Compound	Space group	Theory	Result	experiment
Y₃RhIn₃Sn₂	P6̄2m, #189	r2SCAN meta-GGA	In quadrupolar coupling constant C_Q (absolute value) 281 MHz; maximum indium nuclear quadrupole resonance (NQR) frequency 46.9 MHz; electric field gradient V_zz at Sn -15.0 ×10²¹ V/m²; EFG asymmetry parameter η at the Sn site 0.00	-
pyrite-type SnO2	Pa-3	HSE06 hybrid DFT	calculated direct band gap 2.68 eV	SnO2 (P42/mnm): band gap = 3.6 eV (300 K, optical)